Q: What does r²SCAN+U give for NiTa2O6 (P42/mnm)?
A: The local spin moment on Ni is 1.71 μ_B.
Experiment gives NiTa2O6 (P42/mnm) an ordered moment of 1.6 μB (for Ni, 1.5 K, neutron powder diffraction).